| crystal | symmetry | case | method | remark | result | experiment |
|---|---|---|---|---|---|---|
| Nb2RuIr | P4/mmm | - | r²SCAN | - | states at Fermi level with spin-orbit coupling 1.04 per eV per atom; cohesive energy with spin-orbit coupling 6.68 eV/atom | - |
| Sc8GeSe4S3 | #166 | - | r²SCAN | - | reflectance (450 nm) 27 %; reflectance (550 nm) 31 %; reflectance (633 nm) 31 %; reflectance (650 nm) 32 % | - |
| HfSi2 on Si(001), with segregated Ag | - | - | r²SCAN with HSE06 band edges | this method failed its lab check | electron barrier 0.17 eV; hole barrier 0.95 eV | - |
| ZrSn2O6 | #60 | - | r²SCAN | - | lattice thermal conductivity along a at 300 K by the Boltzmann equation in r2SCAN 11.82 W/(m K); lattice thermal conductivity along b at 300 K by the Boltzmann equation in r2SCAN 11.02 W/(m K); lattice thermal conductivity along c at 300 K by the Boltzmann equation in r2SCAN 13.69 W/(m K); free path beyond which half of the heat is carried at 300 K by the Boltzmann equation in r2SCAN 69.4 nm; mean lattice thermal conductivity with one isotope of each element at 300 K by the Boltzmann equation in r2SCAN 12.49 W/(m K); share of the heat-carrying phonons' scattering that is by four-phonon collisions at 300 K by the Boltzmann equation in r2SCAN 2.0 % | - |
| Ti2Ga | P63/mmc | - | r²SCAN | - | interband ε2 (3 eV) 16; interband ε2 (5 eV) 7.2 | - |
| Bi4TeS5 | #12 | n-type carriers | r²SCAN + SOC | The undoped crystal's own electrons and holes change the coefficient by 10 μV/K or more up to 10¹⁸ per cm³ at 300 K, up to 10¹⁹ at 600 K and up to 10²⁰ at 900 K, and the second set's often at heavier doping and lower temperature too. Those values hang on the gap, and on giving electrons and holes the same relaxation time. r2SCAN usually makes a gap too narrow. HSE06 gives these bands a gap of 0.33 eV | highest power factor over relaxation time (with a coefficient of at least 100 microvolt per K, 900 K) 32 ×10¹⁰ W/(m K² s) | - |
| Ba2Pd(OH)6 | P21/c | - | r²SCAN | - | formation energy -1.60 eV/atom | - |
| scheelite-type scandium vanadate | - | -1.5% (001) biaxial strain | PBEsol+U | - | volume 10.2 Å³/atom | unstrained ScVO4 (I41/amd): volume = 11.72 Å³/atom (diffraction) |
| Ni2WCu | #123 | - | AM05 | - | density of states within about 0.2 eV of the Fermi level 0.568 states/eV per atom; mean Fermi velocity 4.142 10⁵ m/s | - |
| silver zinc tin sulfide (Ag2ZnSnS4) | #82 | - | r²SCAN | signs depend on the cell's orientation | Pockels coefficient (r41) -4.08 pm/V; Pockels coefficient (r63) -4.01 pm/V; Pockels coefficient (r13) -1.00 pm/V; Pockels coefficient (r51) -0.75 pm/V | - |
| Ba2TiMnO6 | #225 | in the Ba2ZrMnO6 lattice | r²SCAN | - | mean distance to the nearest neighbour 2.172 Å; mean distance from the Ti site to its 6 nearest neighbours 2.041 Å | - |
| Zn4Fe4Rh3VO16 | C2/m | - | r²SCAN+U | - | bulk modulus 191 GPa | - |